zinc-blende BAs, (Si_As + H_i) complex by r2SCAN => (0/2-) level relative to the valence band maximum 1.51 eV
SrZrGe2O7 (C2) by HSE06 => calculated bandgap 5.81 eV
ZrRhPdAu (Pmmm), +0.8% uniaxial strain along [010] by PET-MAD-S 1.6 (machine-learned potential) => lowest optical phonon frequency at Γ (imaginary shown as negative) 110.3 cm⁻¹
GdCu18In9Ga8O36 (P-3m1) by r2SCAN (remark: the magnetic order is undecided) => maximum on-site magnetic moment 6.82 Bohr magnetons
In2Ga4TeS3Se2 (Cm), +4.5% shear deformation between [010] and [001] by HSE06+D3 => calculated bandgap 1.97 eV
SnSi5 (C222) by GFN1-xTB (tight binding) => elastic-constant Debye temperature T_D 400.1 K
LaAu2Bi (P63/mmc) by r2SCAN+rVV10 => imaginary part of the interband dielectric function at 0.5 eV 57, imaginary part of the interband dielectric function at 0.75 eV 51, imaginary part of the interband dielectric function at 1 eV 36, imaginary part of the interband dielectric function at 1.25 eV 28, imaginary part of the interband dielectric function at 1.5 eV 26, imaginary part of the interband dielectric function at 2 eV 17
β-PbF2(110) grown on tetragonal AlInAs2(100) [zincblende (110)] by r2SCAN+rVV10 => ideal work of separation (W_sep) 1.38 J m⁻², smallest cross-interface atomic separation 1.74 Å, interfacial dipole energy -1.50 eV
SrSn2GeBr8 (P2/m) by r2SCAN+rVV10 => shortest Ge–Br bond length 2.80 Å, shortest Sn–Br bond length 2.96 Å, shortest Sr–Br bond length 3.03 Å
HoIrSi3 (I4mm) by r2SCAN => shear modulus of elasticity 65 GPa, elastic modulus (E) 169 GPa
Hf3TaSn2 (P-3m1), cell parameters taken from Ti3TaSn2 by WC => near-Fermi-level density of states (DOS, window half-width ≈ 0.2 eV) 0.487 states/eV per atom
Cd6PbTe7 (R3m) by SCAN => calculated direct band gap 0.982 eV
C40 CrSi2 (P6222), -1% biaxial strain in the (0001) plane by r2SCAN (remark: without LO-TO splitting) => highest optical phonon frequency at Γ 500 cm⁻¹ [lab value: CrSi2 (P6222): highest zone-centre phonon 456 cm⁻¹ (the highest Raman-active mode, at 295 K, by Raman spectroscopy, on a single crystal)]
CuAu-I GaAlAs2, O_As center by HSE06 => (+/-) level relative to the valence band maximum 1.17 eV, (+/-) level's depth below the conduction band minimum 0.67 eV
Ca2RhIrZn (Imm2) by r2SCAN => elastic constant C11 148 GPa, elastic constant C12 33.8 GPa, elastic constant C13 105 GPa, elastic constant C22 116 GPa, elastic constant C23 60.7 GPa, elastic constant C33 169 GPa
Rh10SnPb (C2/m), +2% uniaxial deformation along [100], cell otherwise fixed by PET-OMat-S (machine-learned potential) => lowest optical phonon frequency at Γ (imaginary shown as negative) 69.75 cm⁻¹